Calculated properties

Crystal & Space group & System & Method & Remark & Result & measured \\
\hline
ZrSnO4 & I-4m2 & +2.4% biaxial strain in the (001) plane & B3PW91 & - & theoretical band gap 4.9 eV & - \\
NiGa$_{2}$Cl$_{8}$ & C2/c, no. 15 & 300 K & r²SCAN+U+rVV10 & - & lattice thermal conductivity (a) 1.0 W/(m K); lattice thermal conductivity (b) 0.54 W/(m K); lattice thermal conductivity (c) 1.8 W/(m K) & - \\
amorphous SiO (atomic ratio Si:O = 33.3:66.7) & - & Mo atom occupying a Si site, ⟨…⟩ over sites & r2SCAN & the same calculation in HSE06 failed its lab check; a learned potential made the glass & transition level above valence band (+2/+1) 0.74 eV; transition level above valence band (+1/0) 2.61 eV; transition level above valence band (0/-1) 4.97 eV & - \\
Sc$_{2}$ZrPtO & P4/mmm, no. 123 & - & r2SCAN & - & wavelength (dip in reflectance) 620 nm; reflectance (dip in reflectance) 47 % & - \\
Tb$_{2}$Fe$_{12}$P$_{7}$ & Pm, no. 6 & - & r2SCAN & - & electrons per atom (filled shells, Tb 5d) 2.6; band centre from the Fermi level (filled shells, Tb 5d) -3.59 eV; electrons per atom (filled shells, Fe 3d) 6.8; band centre from the Fermi level (filled shells, Fe 3d) -2.82 eV; electrons per atom (filled shells, P 3p) 3.9; band centre from the Fermi level (filled shells, P 3p) -5.23 eV & - \\
Cs$_{3}$Mo$_{2}$O$_{6}$F$_{3}$ & P6$_{3}$/mmc, no. 194 & - & r2SCAN & - & hole Frohlich coupling 14.8; mean longitudinal polar phonon 25 meV & - \\
Ac$_{4}$Ti$_{3}$O$_{12}$ & I4/mmm, no. 139 & - & r2SCAN & - & formation energy -3.6 eV per atom & - \\
Cs$_{2}$AgBiCl$_{6}$ double perovskite & Fm-3m, no. 225 & - & r²SCAN+rVV10 & - & energy above hull 0.0 meV/atom; cohesive energy 3.16 eV/atom; density 4.29 g/cm³; formation energy with spin-orbit coupling -1.609 eV/atom & - \\
L12 LaTl$_{3}$ & Pm-3m, no. 221 & - & r2SCAN & - & unscreened plasma energy of free electrons 5.66 eV; lowest plasmon 10.88 eV; plasmonic quality −ε1/ε2 at 633 nm 1.2; sunlight absorbed by an opaque piece 27 %; daylight through a 10 nm film 31 %; mean interband ε2 from 800 to 2500 nm 44 & - \\
GaPO$_{4}$ & I-4, no. 82 & - & HSE06 & - & theoretical least direct gap 7.10 eV; theoretical band gap with spin-orbit coupling 6.82 eV & GaPO4 (P3121): band gap 7.1 eV \\
Ti$_{4}$VCo$_{2}$B$_{12}$ & Immm, no. 71 & - & r2SCAN & - & volume 8 Å³ per atom & - \\
Nb$_{2}$C & - & film, in (010) orientation,, ca. 8 Å thick & r2SCAN & - & work function 3.3 eV & - \\
Sr$_{2}$Pt$_{2}$Al & Immm, no. 71 & - & r2SCAN & - & field gradient Vzz (Sr) -6.71 ×10²¹ V/m²; field gradient's asymmetry (Sr) 0.39; quadrupole coupling size (Sr) 49.5 MHz; highest NQR line (Sr) 8.14 MHz; field gradient Vzz (Al) 3.32 ×10²¹ V/m²; field gradient's asymmetry (Al) 0.40 & - \\
TaPd2Al & P63/mmc & - & MS-B86bl & - & theoretical band gap 0.0 eV & - \\
Sc3GaO & Cmcm & - & r2SCAN & - & highest mode slope 7.4 cm-1/GPa; highest mode Gruneisen parameter 1.96; least Gruneisen parameter of modes from 50 cm-1 0.79; bulk modulus 107 GPa & - \\
Cd$_{3}$SnS$_{3}$Se & R3m, no. 160 & - & PBEsol & without LO-TO splitting & highest zone-center phonon frequency 247 cm⁻¹ & - \\
Pb(BF$_{4}$)$_{2}$ & C2/m, no. 12 & - & r²SCAN shifted to the HSE06 gap & - & refractive index at 589 nm (perpendicular to the ab plane) 1.52; refractive index at 589 nm (along a) 1.53; refractive index at 589 nm (along b) 1.53 & - \\
Sc6O5 & C2/m & - & PBEsol & - & bulk modulus 167 GPa & - \\
Zr$_{3}$ON(10-1) & C2/m, no. 12 & - & r2SCAN & - & surface energy 1.5 J/m² & - \\
Ba$_{2}$RhPtBi$_{4}$ & Amm2, no. 38 & - & r²SCAN+rVV10 & - & electrons per atom (filled shells, Ba 5p) 6.0; band centre from the Fermi level (filled shells, Ba 5p) -13.99 eV; electrons per atom (filled shells, Rh 4d) 8.6; band centre from the Fermi level (filled shells, Rh 4d) -2.25 eV; electrons per atom (filled shells, Pt 5d) 9.2; band centre from the Fermi level (filled shells, Pt 5d) -3.27 eV & - \\
Gd$_{2}$SeI$_{2}$ & R-3m, no. 166 & - & r²SCAN+rVV10 & - & free path beyond which half of the heat is carried at 300 K by the Boltzmann equation in r2SCAN 46.3 nm; share of the heat-carrying phonons' scattering that is by four-phonon collisions at 300 K by the Boltzmann equation in r2SCAN 10.5 % & - \\
Ti$_{6}$CoNi$_{5}$ & C2/m, no. 12 & - & r²SCAN with spin–orbit coupling & - & spin magnetisation 0.14 T & - \\
Sc6Ir5Sn & Immm & - & r2SCAN & - & theoretical band gap 0.0 eV & - \\
Zr3Co2Zn3 & P-62m & - & r2SCAN & metallic, and in good metals electrons carry most of the heat & bulk over shear modulus 2.91; longitudinal sound speed 4.79 km/s; transverse sound speed 2.32 km/s; mean sound speed 2.61 km/s; Debye temperature 304 K; minimum lattice thermal conductivity 0.81 W/(m K) & - \\
K$_{2}$TbDySe$_{4}$ & P2/m, no. 10 & - & r²SCAN+rVV10 & - & electron density of states mass 1.3 m_e; effective density of conduction states at 300 K 3.5e+19 per cm³; distance to the next conduction band 0.00 eV; hole mass 0.69 m_e; hole density of states mass 1.3 m_e; effective density of valence states at 300 K 3.8e+19 per cm³ & - \\
Cu2UI8 & C2/m & - & r²SCAN+rVV10 & - & field gradient Vzz (Cu) -3.48 ×10²¹ V/m²; field gradient's asymmetry (Cu) 0.87; quadrupole coupling size (Cu) 18.5 MHz; highest NQR line (Cu) 10.3 MHz & - \\
C$_{15}$H$_{19}$NO$_{3}$S & P-1, no. 2 & - & r²SCAN+rVV10 shifted to the HSE06 gap & - & onset of direct absorption at 1 per μm 4.79 eV; theoretical onset above band gap 0.04 eV; onset of direct absorption at 10 per μm 5.10 eV; direct absorption at 589 nm 0.00 per μm; efficiency of an ideal solar cell 0.5 μm thick by direct absorption 0.0 % & - \\
B1 YN & - & [001], [110] shear strain component = +2.4% & SG4 & without LO-TO splitting & highest zone-center phonon frequency 201 cm⁻¹ & - \\
Mg2HgCdSe4 & I-42m & - & r²SCAN+rVV10 & - & highest phonon frequency 317 cm-1; highest longitudinal phonon frequency at gamma 317 cm-1; mean phonon frequency 153 cm-1; Debye temperature of the mean phonon frequency 293 K; widest phonon gap 69 cm-1; zero point energy 28.4 meV/atom & - \\
Rh$_{4}$Zn$_{3}$Ge & I4/mmm, no. 139 & - & r2SCAN & - & states at the Fermi level 0.28 per eV per atom & - \\
HoPdTl & P-62m, no. 189 & - & r2SCAN & - & plasma frequency 3.60 eV; rms Fermi velocity 3.71 ×10⁵ m/s; resistivity times mean free path 17.9 ×10⁻¹⁶ Ω m²; lowest plasma frequency 2.77 eV; highest plasma frequency 4.86 eV; resistivity times mean free path along best axis 9.72 ×10⁻¹⁶ Ω m² & - \\
V6MnRu5 & Immm & - & r2SCAN & - & theoretical band gap 0.0 eV & - \\